DFT results

When NiZn3 (P63/mmc) is calculated with r²SCAN, the reflectance dip wavelength is 540 nm and the reflectance R(λ_dip) is 35 %.

When CsNiF3 (Pm-3m) is calculated with SevenNet-0 (machine-learned potential), the bulk modulus B0 is 76 GPa.

We ran r2SCAN+D3(BJ) on tetragonal CaSn2Sb (P4/mmm, #123) and found that its formation enthalpy is -0.4 eV/atom.

We ran HSE06 on tetragonal TlInSe2 (I4/mcm, #140) and found that its calculated minimum direct band gap is 1.10 eV, its calculated band gap in the presence of spin-orbit coupling is 0.89 eV and its calculated lowest direct bandgap including spin-orbit interaction is 0.89 eV. Measurements on TlInSe2 (I4/mcm) find a smallest direct gap of 1.36 eV (TlSe type, single crystal, forbidden direct transition fit, optical absorption) and a band gap of 1.18 eV (300 K, optical absorption edge).